What is the ionization potential of europium? It is 5.67 eV. The ionization potential of cerium is 5.54 eV. The measured ionization potential of strontium is 5.69 eV. In the gas phase, promethium has an ionization potential of 5.58 eV as a free atom.